DFT results

We ran HSE06 hybrid DFT on Cs2CuInCl6 (I4/mmm) and found that its calculated energy gap is 1.3 eV.

We ran DFT (PBEsol) on Cu (Fm-3m) (at 4.5 GPa) and found that its elastic stiffness coefficient c44 is 101.8 GPa, its Poisson's ratio (Hill) is 0.345, its longitudinal sound speed in the polycrystalline material is 5.352 km s⁻¹, its polycrystalline shear wave velocity is 2.600 km s⁻¹ and its θD from the mean sound velocity is 390.3 K. Experiment gives Cu (Fm-3m) at ambient pressure a Poisson's ratio of 0.34 (isotropic), a longitudinal speed of sound of 5.01 km/s (298 K) and a transverse speed of sound of 2.325 km/s (polycrystal, 295 K). Experiment gives Cu (fcc, Fm-3m) at ambient pressure a C44 of 75.4 GPa and a Debye temperature of 315 K (mean value).

When HfNi4As2 (P42/mnm) is calculated with r2SCAN meta-GGA, the atomic volume is 13 Å3/atom.

When Sn2GeSi (P-4m2) (+3.6% biaxial strain in the (001) plane) is calculated with DFT (PBEsol), the atomic volume is 29 Å3/atom.

When Mg2Si (Fm-3m) (+0.5% biaxial strain in the (110) plane) is calculated with DFT (PBEsol), the strain energy Es is 0.428 meV per atom and the mean in-plane stress (negative in compression) is 0.654 GPa.

When LiMnSi2O6 (Cmc21) is calculated with r²SCAN+U+rVV10, the atomic volume is 11 Å3/atom.

When zinc-blende GaN (F-43m) is calculated with DFT (PBE), the atomic volume is 12 Å3/atom. Measurements on GaN (P63mc) find a volume of 11.52 Å³/atom (diffraction).

When SnGeO4 (P-421m) is calculated with MACE-MPA-0+D3(BJ) (machine-learned potential), the E_form is -1.9 eV atom⁻¹.

When KMnCl3 (Pnma) is calculated with HSE06 hybrid DFT, the average altermagnetic splitting ⟨ΔE⟩ from HSE06 is 0.001 eV.

When WSiC2 (P-4m2) is calculated with PET-OMAD-S (machine-learned potential), the lowest zone-center optical phonon frequency (negative if imaginary) is 74.91 cm^-1.

When B1 ScS (+3% biaxial strain in the (111) plane, other dimensions held) is calculated with RPBE, the basal-plane ρλ is 9.376 10⁻¹⁶ Ω m², the c-axis resistivity–mean free path product is 9.565 10⁻¹⁶ Ω m², the strain energy Es is 19.08 meV per atom and the mean in-plane stress (negative in compression) is 5.363 GPa.

When 2H-AgGaO2 (P63/mmc) is calculated with DFT-LDA, the atomic volume is 11 Å3/atom. Experiment gives AgGaO2 (Pna21) a volume of 13.59 Å³/atom (293 K, diffraction).

When DyRhPt6 (Fm-3m) is calculated with r2SCAN meta-GGA, the E_form is -0.5 eV atom⁻¹.

We ran r2SCAN meta-GGA on the (110) LaCuGe2 surface (Cmcm) and found that its E_surf is 1.1 J/m².

We ran DFT (PBE) on Li5Sc2Cu5Al3 (P3m1) and found that its mass density is 3.77 g cm⁻³, its energy above the convex hull of competing phases is 17 meV per atom, its energy of cohesion is 3.20 eV atom⁻¹ and its total DOS at the Fermi energy is 0.34 per eV per atom.

We ran r2SCAN meta-GGA on Hf2Mn3Si (P63/mmc) and found that its mass density is 10.11 g cm⁻³, its energy above the convex hull of competing phases is 49 meV per atom, its energy of cohesion is 4.92 eV atom⁻¹ and its total DOS at the Fermi energy is 0.66 per eV per atom.